Simulation summary

skutterudite rhodium triphosphide was studied in r2SCAN meta-GGA, where its reflectance (λ = 450 nm) equals 47 %, its reflectance (λ = 550 nm) equals 44 %, its reflectance (λ = 633 nm) equals 42 % and its reflectance (λ = 650 nm) equals 41 %. Within HSE06, with r2SCAN's spin-orbit correction, SrLa₂Te₄ in I4̄2d is found to have a calculated photodiode band gap of 1.64 eV. Within PET-MAD-S 1.6 (machine-learned potential), Pd6CdGa in P-6m2 is found to have an E_form of -0.37 eV/atom. The (111̄) face of Cd₂AsCl₂ in P2₁/c was studied in HSE06, as a correction to r2SCAN+rVV10 (remark: about 0.6 eV less on a face of like energy), where its surface HSE06-calculated ionization energy (IE) equals 5.80 eV and its E_vac − EC (HSE06) equals 3.89 eV. NiC₂N₂SeS in Cm (ε_[010] = +3%, uniaxial) was studied in rVV10, where its lowest ω_opt(Γ) (< 0 if imaginary) equals 101.6 1/cm. GaVO₄ (gallium vanadate) in C2/m was studied in r2SCAN meta-GGA, where its frequency of the highest polar LO mode equals 1058 1/cm. Li₂CrO₄·2H₂O in P2₁2₁2₁ was studied in r2SCAN meta-GGA, where its hole effective mass along b equals 25 m_e and its hole effective mass along the c axis equals 35 m_e. Within r2SCAN meta-GGA, Au₃Cu in Pm3̄m (ε_[111] = -3%, uniaxial) is found to have a cell length a of 4.005 angstrom, a calculated density of 16.93 g/cm³, a nearest-neighbor distance averaged over all atoms of 2.792 angstrom, a shortest center-to-vertex distance in the Au coordination polyhedron of 2.792 angstrom, a maximum first-shell bond length around gold of 2.872 angstrom and a strain averaged over the two transverse directions of 1.253 %. As measured, unstrained Au3Cu (Pm-3m) has a = 3.98 Å (diffraction). Within r2SCAN+U, AgMnO₂ in C2/m (at 300 kelvin) is found to have a frequency at 50% cumulative lattice thermal conductivity of 86 1/cm and a frequency at 90% cumulative lattice thermal conductivity of 240 1/cm. N-type conduction in Bi₂Ge₂Te₅ in R3m was studied in HSE06 with spin–orbit coupling, where its thermoelectric power at 900 K and a carrier density of 1e+18 cm⁻³ equals -20 uV/K, its thermoelectric power at 900 K and a carrier density of 1e+19 cm⁻³ equals -23 uV/K, its thermoelectric power at 900 K and a carrier density of 1e+20 cm⁻³ equals -59 uV/K and its thermoelectric power at 900 K and a carrier density of 1e+21 cm⁻³ equals -96 uV/K. pabstite (BaSnSi₃O₉) was studied in HSE06 hybrid DFT, where its calculated Eg equals 5.80 eV. The (110) face of Rh₄PdAl₅ in P4/mmm (4.2 Å thick) was studied in r2SCAN meta-GGA, where its surface energy equals 2.01 J/m^2. LaZr₂Si₄ in Immm was studied in r2SCAN meta-GGA, where its number of 5d electrons per lanthanum atom in filled states equals 2.5, its normalized first moment of the occupied La 5d projected density of states about EF equals -3.14 eV, its number of 4f electrons per lanthanum atom in filled states equals 0.2, its normalized first moment of the occupied La 4f projected density of states about EF equals -2.15 eV, its number of 4d electrons per zirconium atom in filled states equals 3.2 and its normalized first moment of the occupied Zr 4d projected density of states about EF equals -2.40 eV. Within r2SCAN meta-GGA, MgPtCuAu in Pmmm is found to have an elastic tensor component C11 of 193 GPa, an elastic tensor component C12 of 118 GPa, an elastic tensor component C13 of 119 GPa, an elastic tensor component C22 of 224 GPa, an elastic tensor component C23 of 130 GPa and an elastic tensor component C33 of 222 GPa. Within r2SCAN meta-GGA, HfPdPtIn in F-43m is found to have an imaginary part of the interband dielectric function at 0.5 eV of 49, an imaginary part of the interband dielectric function at 0.75 eV of 37, an imaginary part of the interband dielectric function at 1 eV of 47, an imaginary part of the interband dielectric function at 1.25 eV of 26, an imaginary part of the interband dielectric function at 1.5 eV of 16 and an imaginary part of the interband dielectric function at 2 eV of 6.8. Within HSE06 with spin–orbit coupling, holes in NaCuSe in P4/nmm is found to have a thermoelectric power at 300 K and a carrier density of 1e+18 cm⁻³ of 486 uV/K, a thermoelectric power at 300 K and a carrier density of 1e+19 cm⁻³ of 299 uV/K, a thermoelectric power at 300 K and a carrier density of 1e+20 cm⁻³ of 163 uV/K and a thermoelectric power at 300 K and a carrier density of 1e+21 cm⁻³ of 66 uV/K. CaAgGe₂ in P2₁/m was studied in r2SCAN meta-GGA, where its mean atoms-in-molecules (AIM) charge on Ca equals 1.41 e, its mean atoms-in-molecules (AIM) charge on Ag equals -0.26 e and its mean atoms-in-molecules (AIM) charge on Ge equals -0.57 e. fluorite calcium fluoride was studied in a hybrid's calculation of manganese's light (HSE06 ΔSCF on r2SCAN+U's structure, scaled to measurement), where its Mn²⁺ photoluminescence (PL) energy equals 2.451 eV. Within r2SCAN meta-GGA, YMg2Ti3S8 in R-3m is found to have a shear modulus μ of 29.1 GPa, a Young's modulus of 77.2 GPa, a transverse contraction ratio of 0.33, a calculated density of 3.03 g/cm³, a bulk modulus of elasticity of 74.4 GPa and a universal elastic anisotropy index of 0.62. HfZrAsP in P6₃mc was studied in r2SCAN meta-GGA, where its imaginary part of the interband dielectric function at 0.5 eV equals 50, its imaginary part of the interband dielectric function at 0.75 eV equals 40, its imaginary part of the interband dielectric function at 1 eV equals 34, its imaginary part of the interband dielectric function at 1.25 eV equals 28, its imaginary part of the interband dielectric function at 1.5 eV equals 23 and its imaginary part of the interband dielectric function at 2 eV equals 17. Within r2SCAN+rVV10, CsCu₂SnCl₈ in P1̄ is found to have a m*h (∥ [101̄]) of 1.3 m_e and an effective mass of holes at 27° to the ac-plane normal of 35 m_e. P-type carriers in cubic cesium lead trifluoride in Pm3̄m was studied in HSE06 with spin–orbit coupling, where its maximum PF/τ at 300 K equals 2.3 ×10¹⁰ W/(m K² s), its maximum PF/τ at 600 K equals 6.4 ×10¹⁰ W/(m K² s) and its maximum PF/τ at 900 K equals 12 ×10¹⁰ W/(m K² s). Within r2SCAN meta-GGA, CaGa2As2 in R-3m is found to have a Pugh's ductility index (B/G) of 1.40, a longitudinal sound velocity of 5.03 km s⁻¹, a transverse acoustic velocity of 3.04 km s⁻¹, a Debye velocity of 3.36 km s⁻¹, a Debye temperature θD of 352 K and a glass limit of κ_lat of 0.77 W/m·K. Within r2SCAN+rVV10, YPt₂(100) grown on CaMoO₄(001) is found to have a d_min (film–substrate) of 2.19 angstrom and an interface dipole (ID) of -0.197 eV.